First-principles data

Calculations on rock-salt EuSe (Fm-3m) with r2SCAN yield a maximum local moment m$_{max}$ of 6.84 μ_B, a magnetisation μ$_{0M}$ of 1.42 T, an absolute spin polarisation at the Fermi level of 98 % and a ferromagnetic stabilization energy relative to the lowest competing magnetic order of 20 meV per magnetic atom. Measurements on it find an ordered moment of 6.96 μB (NaCl type, for Eu, extrapolated to 0 K) and a saturation magnetisation of 1.32 T.
With r2SCAN, we obtain for tetragonal NiCoFe$_2$ (P4/mmm) a maximum local moment m$_{max}$ of 3.11 μ_B, a magnetisation μ$_{0M}$ of 2.21 T, an absolute spin polarisation at the Fermi level of 75 % and a ferromagnetic stabilization energy relative to the lowest competing magnetic order of 45 meV per magnetic atom.
With r2SCAN, we obtain for monoclinic FeCuBaF$_7$ (Cc) a maximum local moment m$_{max}$ of 3.95 μ_B, a magnetisation μ$_{0M}$ of 0.00 T and a ferromagnetic stabilization energy relative to the lowest competing magnetic order of -29 meV per magnetic atom.
Calculations on cubic MnCu$_3$Ba$_4$O$_{12}$ (Im-3m) with r2SCAN yield a maximum local moment m$_{max}$ of 2.53 μ_B, a magnetisation μ$_{0M}$ of 0.00 T, an absolute spin polarisation at the Fermi level of 0.0 % and a ferromagnetic stabilization energy relative to the lowest competing magnetic order of -6 meV per magnetic atom.
With PBE, we obtain for orthorhombic ZnGdNaS$_3$ (Cmcm) a maximum local moment m$_{max}$ of 6.87 μ_B, a magnetisation μ$_{0M}$ of 0.00 T and a ferromagnetic stabilization energy relative to the lowest competing magnetic order of -4.8 meV per magnetic atom.
Calculations on tetragonal TcAc$_2$O$_4$ (I4/mmm) with r2SCAN+rVV10 yield a maximum local moment m$_{max}$ of 1.54 μ_B and a magnetisation μ$_{0M}$ of 0.00 T.
Calculations on orthorhombic CrFe$_2$MgO$_6$ (Ima2) with r2SCAN yield a maximum local moment m$_{max}$ of 3.77 μ_B, a magnetisation μ$_{0M}$ of 0.00 T and a ferromagnetic stabilization energy relative to the lowest competing magnetic order of -226 meV per magnetic atom.
With r2SCAN, we obtain for cubic MnB$_4$O$_7$ (F-43m) a maximum local moment m$_{max}$ of 4.11 μ_B and a magnetisation μ$_{0M}$ of 0.00 T.
Calculations on CsFe2F6 (Fd-3m) with r2SCAN yield a maximum local moment m$_{max}$ of 3.77 μ_B, a magnetisation μ$_{0M}$ of 0.00 T, an absolute spin polarisation at the Fermi level of 0.0 % and a ferromagnetic stabilization energy relative to the lowest competing magnetic order of -54 meV per magnetic atom.
Calculations on CrIr3B (P63/mmc) with r2SCAN yield a maximum local moment m$_{max}$ of 2.76 μ_B, a magnetisation μ$_{0M}$ of 0.00 T, an absolute spin polarisation at the Fermi level of 0.0 % and a ferromagnetic stabilization energy relative to the lowest competing magnetic order of -67.6 meV per magnetic atom.
With r2SCAN, we obtain for Ba2La2Cu2Ti2O11 (P4/mmm) a maximum local moment m$_{max}$ of 0.50 μ_B and a magnetisation μ$_{0M}$ of 0.00 T.
With r2SCAN, we obtain for tetragonal ZnPtRhMn (P4mm) (remark: the magnetic order is undecided) a maximum local moment m$_{max}$ of 3.95 μ_B, a magnetisation μ$_{0M}$ of 0.00 T, an absolute spin polarisation at the Fermi level of 0.0 % and a ferromagnetic stabilization energy relative to the lowest competing magnetic order of -4 meV per magnetic atom.
With r2SCAN+rVV10, we obtain for Sr2Mn2SbAs3 (Imm2) a maximum local moment m$_{max}$ of 3.92 μ_B and a ferromagnetic stabilization energy relative to the lowest competing magnetic order of -450.1 meV per magnetic atom.
With r2SCAN, we obtain for trigonal MnLiSe$_2$ (P-3m1) (remark: the magnetic order is undecided) a maximum local moment m$_{max}$ of 3.97 μ_B, a magnetisation μ$_{0M}$ of 0.61 T, an absolute spin polarisation at the Fermi level of 100 % and a ferromagnetic stabilization energy relative to the lowest competing magnetic order of 0.0 meV per magnetic atom.
With r2SCAN+U, we obtain for Sr2FeNbO6 (P4/mbm) a maximum local moment m$_{max}$ of 3.90 μ_B, a magnetisation μ$_{0M}$ of 0.00 T and a ferromagnetic stabilization energy relative to the lowest competing magnetic order of -220 meV per magnetic atom.
With r2SCAN+U, we obtain for monoclinic Fe$_2$O$_5$P (C2/c) a maximum local moment m$_{max}$ of 3.93 μ_B, a magnetisation μ$_{0M}$ of 0.00 T and a ferromagnetic stabilization energy relative to the lowest competing magnetic order of -58 meV per magnetic atom. When Fe2O5P (Pnma) is measured, the ordered moment is 4.22 μB (for Fe, the larger of two iron sites, at 12.1 K).